Calculated properties

formula; symmetry; system; measured; functional; remark; highest-frequency Γ mode without LO–TO splitting [1/cm]
tetragonal WRuN; P4/nmm; -; -; PET-OMat-S (machine-learned potential); without LO-TO splitting; 681
rock-salt RbF; Fm-3m; -; highest zone-centre phonon 156 cm⁻¹ (far-infrared reflection); DFT-PBEsol; without LO-TO splitting; 147
In4P3Sb; I-42m; -; -; DFT-PBEsol; without LO-TO splitting; 317
Co3ScO6; C2/m; -; -; DFT (r2SCAN); without LO-TO splitting; 654
trigonal LuAl3N4; P3m1; -; -; DFT-PBEsol; without LO-TO splitting; 801
GaSb; -; -; highest zone-centre phonon 226 cm⁻¹ (by Raman scattering, on a bulk sample); DFT-PBE; without LO-TO splitting; 210
cubic MgZrRhTl; F-43m; -; -; r2SCAN+rVV10; without LO-TO splitting; 287
antiperovskite Sc3BPb; -; -; -; DFT-PBEsol; without LO-TO splitting; 485
tetragonal TlPSe2S; P4_2/mnm; -; -; r2SCAN+rVV10; without LO-TO splitting; 520
trigonal AuCuSnBi; P3m1; -; -; SevenNet-l3i5 (machine-learned potential); without LO-TO splitting; 151
monoclinic UTi2TeO10; C2/c; -; -; DFT (r2SCAN); without LO-TO splitting; 957
orthorhombic CsZnInF6; Imma; -; -; DFT (r2SCAN); without LO-TO splitting; 539
monoclinic SnVN2F2; Pm; -; -; PET-OMat-S (machine-learned potential); without LO-TO splitting; 768
monoclinic BiNbO4; P2/c; -; BiNbO4 (Pnna): highest zone-centre phonon 894 cm⁻¹ (powder, Raman scattering at room temperature); DFT-PBE; without LO-TO splitting; 716
B2 ScAg; -; uniaxial strain ∥ [001]: +3%; -; DFT (r2SCAN); without LO-TO splitting; 163
trigonal W2Ag; P-3m1; -; -; DFT-PBEsol; without LO-TO splitting; 183